- CMoNTa (space group Imm2, #44): r2SCAN meta-GGA hull distance 52 meV per atom, atomisation energy per atom 7.20 eV atom⁻¹, DOS at EF 0.02 per eV per atom, unenhanced Sommerfeld coefficient γ 0.20 mJ/(mol K²), theoretical density 11.87 g/cm3, formation energy with SOC -0.704 eV atom⁻¹
- Ga6HfMn6 (space group Imm2, #44): r2SCAN meta-GGA hull distance 49 meV per atom, atomisation energy per atom 3.53 eV atom⁻¹, DOS at EF 0.38 per eV per atom, unenhanced Sommerfeld coefficient γ 11.6 mJ/(mol K²), theoretical density 7.90 g/cm3, formation energy with SOC -0.237 eV atom⁻¹
- F3Fe (space group P6_322, #182): PET-OMat, harmonic, on a structure that the potential relaxed and DFT didn't upper-to-lower edge frequency ratio of the lowest phonon band gap (machine-learning potential, 1 if no gap) 1, zero-point energy from a machine-learned potential 53.3 meV per atom, MLIP vibrational entropy S_vib at 298 K 88.8 J/(mol K) [measured: F3Fe (R-3c): standard entropy 98 J/(mol K) (298 K)]
- CuMg3Y2 (space group P6_3/mmc, #194): r2SCAN meta-GGA hull distance 92 meV per atom, atomisation energy per atom 2.94 eV atom⁻¹, DOS at EF 0.89 per eV per atom, unenhanced Sommerfeld coefficient γ 12.54 mJ/(mol K²), theoretical density 3.74 g/cm3
- a-Si31.3Ba10.4O28.5N29.7: r2SCAN+rVV10 (remark: a learned potential made the glass) S_vib(300 K) 1.92 k_B per atom, zero-point energy per atom 95.1 meV per atom
- Gd2O3 (space group R-3c): r2SCAN meta-GGA phonon contribution to the entropy (T = 50 K) 10.5 J/(mol K), phonon contribution to the entropy (T = 100 K) 34.5 J/(mol K), phonon contribution to the entropy (T = 200 K) 83.0 J/(mol K), phonon contribution to the entropy (T = 298 K) 121.5 J/(mol K), phonon contribution to the entropy (T = 600 K) 201.0 J/(mol K), phonon contribution to the entropy (T = 1000 K) 263.0 J/(mol K) [measured: Gd2O3 (Ia-3): standard entropy 150.6 J/(mol K) (298.15 K, low-temperature calorimetry)]
- SrFeGaP (space group P4/nmm): r2SCAN meta-GGA hull distance 146 meV per atom, atomisation energy per atom 3.77 eV atom⁻¹, DOS at EF 0.45 per eV per atom, unenhanced Sommerfeld coefficient γ 4.24 mJ/(mol K²), theoretical density 4.81 g/cm3
- Ba3MgZn7 (space group Cmcm, #63): r2SCAN meta-GGA hull distance 34 meV per atom, atomisation energy per atom 1.84 eV atom⁻¹, DOS at EF 0.80 per eV per atom, unenhanced Sommerfeld coefficient γ 20.6 mJ/(mol K²), theoretical density 4.92 g/cm3
- Ge4Hf2Zn (space group Cmcm, #63): r2SCAN meta-GGA hull distance 4 meV per atom, atomisation energy per atom 4.65 eV atom⁻¹, DOS at EF 0.20 per eV per atom, unenhanced Sommerfeld coefficient γ 3.36 mJ/(mol K²), theoretical density 9.79 g/cm3, formation energy with SOC -0.405 eV atom⁻¹
- BaCuZn3 (space group Cmcm, #63): r2SCAN meta-GGA hull distance 79 meV per atom, atomisation energy per atom 2.20 eV atom⁻¹, DOS at EF 0.59 per eV per atom, unenhanced Sommerfeld coefficient γ 6.95 mJ/(mol K²), theoretical density 6.68 g/cm3
- Ge2SY3 (space group Immm, #71): r2SCAN meta-GGA hull distance 63 meV per atom, atomisation energy per atom 5.26 eV atom⁻¹, DOS at EF 0.41 per eV per atom, unenhanced Sommerfeld coefficient γ 5.82 mJ/(mol K²), theoretical density 5.11 g/cm3
- Rh2Ru (space group Immm, #71): DFT (PBEsol) frequency of the lowest Γ-point optical mode (negative values denote imaginary frequencies) 160.3 cm-1, αV/3 (300 K) 7.239 ppm/°C, macroscopic Grüneisen parameter at 300 K 2.305, Cp (300 K) 73.11 J/(mol K), S(298.15 K) 89.88 J/(mol K)
- Bi2Sr (space group P2_1/m, #11): r2SCAN+rVV10 hull distance 0.0 meV per atom, atomisation energy per atom 3.07 eV atom⁻¹, DOS at EF 0.23 per eV per atom, unenhanced Sommerfeld coefficient γ 1.62 mJ/(mol K²), theoretical density 8.28 g/cm3, formation energy with SOC -0.723 eV atom⁻¹
- YAg4Zn2 (space group I4/mmm): r2SCAN meta-GGA hull distance 46 meV per atom, atomisation energy per atom 2.83 eV atom⁻¹, DOS at EF 0.48 per eV per atom, unenhanced Sommerfeld coefficient γ 7.98 mJ/(mol K²), theoretical density 8.55 g/cm3
- Sc2YZn9 (space group R-3m, #166): r2SCAN meta-GGA hull distance 0.0 meV per atom, atomisation energy per atom 2.50 eV atom⁻¹, DOS at EF 0.56 per eV per atom, unenhanced Sommerfeld coefficient γ 15.8 mJ/(mol K²), theoretical density 6.42 g/cm3
- Cu4P10Sn (space group R3m, #160): r2SCAN, harmonic upper bound over lower bound of the lowest forbidden phonon frequency range (DFT-r2SCAN, 1 if there is none) 1.04, phonon zero-point energy computed with the r2SCAN functional 49.7 meV per atom, r2SCAN vibrational entropy at 298 K 384 J/(mol K)
- Ti3Cu (space group P4/mmm): r2SCAN meta-GGA frequency of the lowest Γ-point optical mode (negative values denote imaginary frequencies) 142.3 cm-1, αV/3 (300 K) 9.388 ppm/°C, macroscopic Grüneisen parameter at 300 K 1.401, Cp (300 K) 96.80 J/(mol K), S(298.15 K) 125.48 J/(mol K)
- Ag3Bi4S8 (space group C2/m): r2SCAN meta-GGA hull distance 80 meV per atom, atomisation energy per atom 3.01 eV atom⁻¹, DOS at EF 0.30 per eV per atom, unenhanced Sommerfeld coefficient γ 10.5 mJ/(mol K²), theoretical density 6.72 g/cm3, formation energy with SOC -0.169 eV atom⁻¹
- TaWN (space group P4/nmm): r2SCAN meta-GGA hull distance 78 meV per atom, atomisation energy per atom 7.73 eV atom⁻¹, DOS at EF 0.22 per eV per atom, unenhanced Sommerfeld coefficient γ 1.59 mJ/(mol K²), theoretical density 16.88 g/cm3, formation energy with SOC -0.817 eV atom⁻¹
- Y3InAl3 (space group C2/m): r2SCAN meta-GGA hull distance 79 meV per atom, atomisation energy per atom 4.15 eV atom⁻¹, DOS at EF 0.53 per eV per atom, unenhanced Sommerfeld coefficient γ 8.68 mJ/(mol K²), theoretical density 4.48 g/cm3
- YCo5Ga7 (space group Imm2): r2SCAN meta-GGA hull distance 39 meV per atom, atomisation energy per atom 3.95 eV atom⁻¹, DOS at EF 0.44 per eV per atom, unenhanced Sommerfeld coefficient γ 13.5 mJ/(mol K²), theoretical density 7.98 g/cm3
- Co4Ge5 (space group P-4c2): r2SCAN meta-GGA hull distance 73 meV per atom, atomisation energy per atom 4.28 eV atom⁻¹, DOS at EF 0.06 per eV per atom, unenhanced Sommerfeld coefficient γ 1.35 mJ/(mol K²), theoretical density 8.05 g/cm3
- MnNiSi4 (space group P4/mmm, #123): PBEsol+DMFT Sommerfeld coefficient γ 9.216 mJ/(mol K²)
- Fe2LaSi2 (space group I4/mmm, #139): PBEsol+DMFT Sommerfeld coefficient γ 10.280 mJ/(mol K²)